First-principles data

Crystal; Symmetry; Case; experiment; Functional; Remark; Highest zone-center phonon [cm-1]
monoclinic SnTi3O8; P2, No. 3; -; -; HSE06; without LO-TO splitting; 821
D019 GaFe3; -; biaxial ε∥ = -1.6%, (10-10) plane; -; PET-OMat-S (machine-learned potential); without LO-TO splitting; 298
orthorhombic RbSbB2O6; Pmn21, No. 31; -; -; r²SCAN; "has imaginary modes; without LO-TO splitting"; 1499
famatinite Cu3SbS4; I-42m, No. 121; -; Cu3SbS4 (I-42m): highest zone-centre phonon 344 cm⁻¹ (film, Raman); r²SCAN; without LO-TO splitting; 315
orthorhombic C3H5CdNO2S; P212121, No. 19; -; -; r²SCAN+rVV10; without LO-TO splitting; 3509
tetragonal GaK4Br5; I4, No. 79; biaxial ε∥ = +1%, (001) plane; -; PBEsol; without LO-TO splitting; 127
monoclinic Cr5CsSe8; C2/m, No. 12; -; -; r²SCAN; without LO-TO splitting; 291
AgCu2Ti; I-4m2; -; -; PBEsol; without LO-TO splitting; 260
In4P3N; Cm; -; -; SevenNet-0 (machine-learned potential); without LO-TO splitting; 401
CoSn2; I4/mcm; +3% uniaxial strain along [110]; -; PBEsol; without LO-TO splitting; 227
hexagonal cesium magnesium triiodide; P63/mmc, No. 194; -; -; r²SCAN; without LO-TO splitting; 267
tetragonal ZnCu2Ni; P4/mmm, No. 123; -; -; r²SCAN; without LO-TO splitting; 261
orthorhombic ordered Sc0.25In0.5Al0.25N; Cmmm, No. 65; -; -; PBEsol; without LO-TO splitting; 645
tetragonal NiPtIr2; I-4m2, No. 119; -; -; r²SCAN; without LO-TO splitting; 222
tetragonal aluminium monoxycarbide; I-42d, No. 122; -; -; r²SCAN; without LO-TO splitting; 827
orthorhombic Pb4Au3SrBaAs; Pmm2, No. 25; -; -; PBEsol; without LO-TO splitting; 137